cubic Na$_6$O(SO$_4$)$_2$ (Fm$\bar{3}$m, cubic) (calculated at 300 K) was studied in DFT (r2SCAN), where its frequency below which heat is carried (50%) equals 73 cm-1 and its frequency below which heat is carried (90%) equals 152 cm-1.
orthorhombic dysprosium rhenium oxide (Dy$_3$ReO$_7$) (C222$_1$, orthorhombic) was studied in r2SCAN shifted to the HSE06 gap, where its refractive index at long wavelengths equals 2.12, its electronic permittivity equals 4.48, its refractive index at 589 nm equals 2.24, its birefringence at long wavelengths equals 0.048, its birefringence at 589 nm equals 0.154 and its onset of direct absorption at 1 per μm equals 2.02 eV.
Within DFT (r2SCAN), tetragonal lanthanum magnesium rhodium phosphide (La$_2$MgRh$_3$P$_4$) (P$\bar{4}$m2, tetragonal) is found to have a plasma frequency of 3.94 eV, a rms Fermi velocity of 5.59 ×10⁵ m/s, a resistivity times mean free path of 18.5 ×10⁻¹⁶ Ω m², a lowest plasma frequency of 2.50 eV, a highest plasma frequency of 4.49 eV and a resistivity times mean free path along best axis of 14.5 ×10⁻¹⁶ Ω m².
rhombohedral Fe-Co compound Fe$_3$Co (R$\bar{3}$m, rhombohedral) was studied in DFT (r2SCAN), where its site moments (Fe) equals 2.80 μB and its site moments (Co) equals 1.99 μB.
Within r2SCAN+rVV10, triclinic C$_{16}$H$_{11}$FO$_4$ (P$\bar{1}$, triclinic) is found to have an electron mass (at 8° from the normal to the bc plane) of 1.2 m_e, an electron mass (at 8° from b) of 10 m_e and an electron mass (at 2° from the normal to the ab plane) of 48 m_e.
Measurements on NaAgO (I4/mmm) find a volume of 17.43 Å³/atom (diffraction). Within DFT (r2SCAN), tetragonal sodium silver oxide (NaAgO) (I4/mmm, tetragonal) is found to have a volume of 17.0 Å³ per atom.
tetragonal Sc-Rh-Sn compound ScRh$_2$Sn (I4/mmm, tetragonal) was studied in DFT (r2SCAN), where its resistivity times mean free path along worst axis equals 46.3 ×10⁻¹⁶ Ω m².
Within DFT (r2SCAN), Li3 Se6 Sm2 Tm1 (C2/m, #12) (remark: 4f levels left out) is found to have an energy above hull of 3 meV/atom and a density of 5.65 g/cm³.
Within r2SCAN+rVV10, the (331) face of cubic cesium tin iodide (Cs$_2$SnI$_6$) (Fm$\bar{3}$m, cubic) (terminated by 2 I (out of CsI$_3$) over CsI (out of CsI$_3$) and Sn, from the bulk band edges) is found to have a surface electron affinity of 5.87 eV.
orthorhombic Mn-Fe-Pt compound MnFePt (Imm2, orthorhombic) was studied in DFT (PBEsol) (remark: not the ground state), where its net moment equals 1.96 μB per atom.
Within HSE12s, hexagonal titanium arsenide (TiAs) (P$\bar{6}$m2, hexagonal) ((0001) in-plane biaxial strain of -2%) is found to have a net moment of 0.46 μB per atom.
a TiAl$_3$(001)/Cu$_2$HgGeS$_4$(001) junction was studied in r2SCAN+rVV10, where its shortest distance across equals 2.46 Å and its interface dipole equals -0.662 eV.
Sc3C2 (R-3m) was studied in r2SCAN+rVV10 (remark: elastically unstable), where its elastic constant (C11) equals 221 GPa, its elastic constant (C12) equals 61.7 GPa, its elastic constant (C13) equals 15.8 GPa, its elastic constant (C33) equals 107 GPa, its elastic constant (C44) equals -0.7 GPa and its elastic constant (C14) equals -3.5 GPa.
Within DFT (r2SCAN), tetragonal barium copper fluoride (BaCuF$_4$) (I4/mcm, tetragonal) is found to have a net moment of 0.00 μB per atom.
Within r2SCAN + SOC, tetragonal silver mercury aluminum telluride (AgHg$_2$AlTe$_4$) (I$\bar{4}$2m, tetragonal) is found to have a r2SCAN gap with the coupling of 0.35 eV.
La3GdO (Pm-3m) was studied in DFT (PBEsol), where its resistivity at 300 K (a) equals 39 μΩ cm, its resistivity at 300 K (b) equals 52 μΩ cm and its resistivity at 300 K (c) equals 52 μΩ cm.
Within DFT (r2SCAN), rhombohedral strontium palladium hydride (SrPdH$_6$) (R$\bar{3}$m, rhombohedral) (-2.25% [0001] uniaxial strain) is found to have a lattice constant a of 4.852 Å, a lattice constant c of 12.05 Å, a density of 4.057 g/cm³, a mean distance to the nearest neighbour of 1.749 Å, a shortest distance from H to its first shell of neighbours of 1.617 Å and a longest distance from H to its first shell of neighbours of 1.617 Å.
Within HSE06 + SOC, electrons in Sc2(SeO3)3 (P63/m) is found to have a highest power factor over relaxation time (300 K) of 5.2 ×10¹⁰ W/(m K² s), a highest power factor over relaxation time (600 K) of 12 ×10¹⁰ W/(m K² s) and a highest power factor over relaxation time (900 K) of 15 ×10¹⁰ W/(m K² s).
Within r2SCAN+U+rVV10, monoclinic MoBr$_2$F (C2/c, monoclinic) is found to have a bulk modulus of 34 GPa.
Within r2SCAN + SOC, conduction-band electrons in tetragonal CuIn$_3$P$_2$S$_2$ (P$\bar{4}$m2, tetragonal) (remark: The undoped crystal's own electrons and holes change the coefficient by 10 μV/K or more up to 10¹⁸ per cm³ at 600 K and up to 10¹⁹ at 900 K, and the second set's often at heavier doping and lower temperature too. Those values hang on the gap, and on giving electrons and holes the same relaxation time. r2SCAN usually makes a gap too narrow. HSE06 gives these bands a gap of 1.02 eV) is found to have a highest power factor over relaxation time (300 K) of 1.0 ×10¹⁰ W/(m K² s), a highest power factor over relaxation time (600 K) of 2.9 ×10¹⁰ W/(m K² s) and a highest power factor over relaxation time (900 K) of 6.4 ×10¹⁰ W/(m K² s).
tetragonal Pd-In-Bi compound Pd$_5$In$_2$Bi (I4/mmm, tetragonal) was studied in DFT (r2SCAN), where its field gradient Vzz (Bi) equals 12.6 ×10²¹ V/m², its field gradient's asymmetry (Bi) equals 0.00, its quadrupole coupling size (Bi) equals 129 MHz and its highest NQR line (Bi) equals 21.5 MHz.
trigonal ordered In$_{1.5}$Al$_{2.5}$N$_3$P (P3m1, trigonal) was studied in DFT (PBEsol), where its density of states within about 0.4 eV of the Fermi level equals 0.071 states/eV per atom.
rhombohedral Sr$_3$Sc$_2$(SeO$_3$)$_6$ (R$\bar{3}$c, rhombohedral) was studied in r2SCAN + SOC, where its valence spin splitting equals 0.00 meV, its valence spin splitting coefficient α equals 0.00 eV Å, its conduction spin splitting equals 0.00 meV and its conduction spin splitting coefficient α equals 0.00 eV Å.
Within hybrid DFT (HSE06), monoclinic strontium zinc silicide (Sr$_3$Zn$_4$Si$_2$) (C2/m, monoclinic) is found to have a calculated band gap of 0.00 eV.
SrCaMgSbAs (Cmc21) was studied in r2SCAN+rVV10, where its rms displacement at 298 K (As, a) equals 0.084 Å, its rms displacement at 298 K (As, b) equals 0.100 Å and its rms displacement at 298 K (As, c) equals 0.125 Å.
hexagonal manganese germanide (Mn$_5$Ge$_3$) (P6$_3$/mcm, hexagonal) was studied in DFT (r2SCAN), where its mean linear thermal expansion at 300 K equals 18.7 ppm/K, its fully quasi harmonic thermal expansion at 300 K equals 22.0 ppm/K, its electrons part of thermal expansion equals 0.3 ppm/K, its mean Gruneisen parameter at 300 K equals 1.93, its thermal pressure at 300 K equals 5.3 MPa/K and its zero point swelling equals 0.76 % of volume.
tetragonal ordered CaAu$_2$Ga$_{0.5}$Al$_{1.5}$ (P$\bar{4}$m2, tetragonal) was studied in DFT (r2SCAN), where its interband ε2 (0.5 eV) equals 96, its interband ε2 (0.75 eV) equals 71, its interband ε2 (1 eV) equals 43, its interband ε2 (1.25 eV) equals 25, its interband ε2 (1.5 eV) equals 21 and its interband ε2 (2 eV) equals 15.
Within HSE06+D3(BJ), tetragonal hafnium niobium telluride (Hf$_2$NbTe$_2$) (I4/mmm, tetragonal) is found to have a density of states within about 0.2 eV of the Fermi level of 0.389 states/eV per atom.
Within r2SCAN + SOC, conduction-band electrons in monoclinic CdSbP (C2, monoclinic) (remark: The undoped crystal's own electrons and holes change the coefficient by 10 μV/K or more up to 10¹⁸ per cm³ at 600 K and up to 10¹⁹ at 900 K, and the second set's often at heavier doping and lower temperature too. Those values hang on the gap, and on giving electrons and holes the same relaxation time. r2SCAN usually makes a gap too narrow. HSE06 gives these bands a gap of 0.69 eV) is found to have a Seebeck coefficient at 900 K (doping 1e+18 per cm³) of -66 μV/K, a Seebeck coefficient at 900 K (doping 1e+19 per cm³) of -273 μV/K and a Seebeck coefficient at 900 K (doping 1e+20 per cm³) of -160 μV/K.
tetragonal K$_2$YbP$_4$O$_{12}$ (I$\bar{4}$, tetragonal) was studied in DFT (r2SCAN), where its energy above hull equals 31 meV/atom, its cohesive energy equals 5.27 eV/atom, its density equals 3.51 g/cm³ and its formation energy with spin-orbit coupling equals -2.560 eV/atom.
Ni2GeSi (Pmc21) was studied in DFT (r2SCAN), where its highest phonon frequency equals 382 cm-1, its mean phonon frequency equals 221 cm-1, its Debye temperature of the mean phonon frequency equals 424 K, its widest phonon gap equals 0 cm-1, its zero point energy equals 41.1 meV/atom and its isochoric specific heat at 298 K equals 0.413 J/(g K).
Within DFT (r2SCAN), the (100) face of monoclinic ordered PbZr$_{0.75}$Ti$_{0.25}$O$_3$ (Pm, monoclinic) (remark: may be polar) is found to have a surface energy of 1.06 J/m².